First-principles data

formula	space group	case	experimental value	functional	result
C₄H₂KN₅O₆	P2₁/c, monoclinic	-	-	r2SCAN+rVV10	nearest-neighbour K–O distance 2.68 Å
AlAsO4	Cmmm	at 300 K	-	r2SCAN	50% thermal conductivity accumulation frequency at 100 nm grain size 209 cm⁻¹; 90% thermal conductivity accumulation frequency at 100 nm grain size 450 cm⁻¹
CaF2-type NiSi₂	-	-	volume = 13.17 Å³/atom (diffraction)	HISS	V/N 12.7 Å^3/atom
FrSc₅Te₈	C2/m, monoclinic	-	-	r2SCAN+rVV10	V/N 31.9 Å^3/atom
MgSn₂Se₄	C2/m, monoclinic	at 300 K	-	r2SCAN+rVV10	lattice thermal conductivity κL in the a direction 0.85 W/(m·K); κph ∥ b 1.2 W/(m·K); c-axis lattice thermal conductivity 0.96 W/(m·K)
CsZn₂BO₃Cl₂	R32, rhombohedral	-0.5% biaxial strain in the (0001) plane	-	RS-DDH	theoretical energy gap 7.72 eV
CdAl3SiP5	P21	-	-	DD-RSH-CAM with spin-orbit coupling	theoretical difference between the lowest direct and fundamental band gaps (E_dir − Eg) in DD-RSH-CAM 0.02 eV
BaThCuZnSi₂	P3m1, trigonal	-	-	r2SCAN	modulus of rigidity (G) 46 GPa; Young's modulus (Y) 115 GPa
kaliochalcite (KH₃Cu₂S₂O₁₀)	-	-	-	r2SCAN+D3(BJ)	largest atomic spin magnetic moment 0.727 μB
NaLiAl2O4	R-3m	1 + 1 superlattice	-	r2SCAN+D4	ΔEf -2.98 eV per atom
ReBe₃(211) slab	Pm3̄m, cubic	-	-	PBEsol	WF 4.90 eV
Na3MoO3N	Pmn21	electrons	-	r2SCAN with spin–orbit coupling	absolute Seebeck coefficient S(T = 300 K) at doping level N = 1e+18 cm⁻³ -672 μV/K; absolute Seebeck coefficient S(T = 300 K) at doping level N = 1e+19 cm⁻³ -476 μV/K; absolute Seebeck coefficient S(T = 300 K) at doping level N = 1e+20 cm⁻³ -290 μV/K; absolute Seebeck coefficient S(T = 300 K) at doping level N = 1e+21 cm⁻³ -137 μV/K
MgZnSi₂P₄(101) slab	I4̄, tetragonal	outermost layer a half-occupied layer of P, subsurface Mg, from the bulk band edges	-	r2SCAN	surface electron affinity (EA) 3.36 eV
CsPaH₂Br₈	P1̄, triclinic	-	-	r2SCAN+rVV10	hole mass 3° off the (010) normal 2.8 mₑ; effective mass of holes at 4° to the a-axis 3.6 mₑ; hole effective mass at 6° from the normal to the ab plane 12 mₑ
Ti₂SnPtS₈	P2/m, monoclinic	-1% biaxial strain in the (001) plane	-	rev-vdW-DF2	theoretical energy gap 0.00 eV
Hf2TiRh4As4	Pm	-	-	r2SCAN	average Bader volume of Hf 13.3 Å3; average Bader volume of Ti 10.4 Å3; average Bader volume of Rh 18.0 Å3; average Bader volume of As 18.9 Å3
C₁₃H₉MnNO₅	Imma, orthorhombic	-	-	r2SCAN+rVV10	volumetric mass density 1.61 g/cc
CaRh3B2	P6/mmm	-	volume = 12.98 Å³/atom (diffraction)	r2SCAN	V/N 13.0 Å^3/atom
CdTiAl₂	P4/mmm, tetragonal	-	-	PBEsol	ΔEf -0.26 eV per atom
Ca(O₂)Br	C2/m, monoclinic	-	-	r2SCAN	E_hull 80 meV/atom; E_coh per atom 3.88 eV per atom; volumetric mass density 3.20 g/cc
Ba₂In₂O₅	C2/m, monoclinic	-	Ba2In2O5 (Ima2): volume = 16.97 Å³/atom (diffraction)	PBEsol	V/N 16.9 Å^3/atom
Rh₃Zn	C2/m, monoclinic	-	-	r2SCAN	imaginary part of the interband dielectric function at 3 eV 16; imaginary part of the interband dielectric function at 5 eV 5.5
SrNi₂Ge	P6₃/mmc, hexagonal	-	-	r2SCAN	volumetric mass density 6.06 g/cc; decomposition energy ΔEd (compound minus competing phases) 1 meV/atom; E_coh per atom 4.16 eV per atom; DOS at the Fermi level 0.55 per eV per atom
Sr₃Os₂O₁₀	C2/m, monoclinic	-	-	r2SCAN shifted to the HSE06 gap	theoretical E_onset − Eg 0.21 eV; absorption threshold for vertical transitions at α = 10 μm⁻¹ 2.02 eV; η_max of an ideal 0.5 μm thick solar cell (direct transitions only) 19.9 %